Simulation summary

compound, space group, theory, bulk modulus B_0 [GPa], experiment
tetragonal dimolybdenum boride, -, r²SCAN, 305, "bulk modulus 310 GPa (powder, XRD in a diamond anvil cell to 40 GPa)"
LaY7O12, I212121, r²SCAN, 144, -
pyrochlore yttrium dititanate, -, r²SCAN, 204, bulk modulus 204 GPa (high-pressure X-ray diffraction)
orthorhombic Ni(SH)Br, "Pmn21, #31", r2SCAN+rVV10, 58, -
tetragonal NaGdO2, "I41/amd, #141", r²SCAN, 100, -
tetragonal Co4ZnIn3, "P4/mmm, #123", GGA-PBEsol, 161, -
monoclinic Li2FeBr5, "Cm, #8", MACE-MPA-0 (machine-learned potential), 8, -
monoclinic Cu2Nb8O21, "C2/m, #12", r²SCAN, 225, -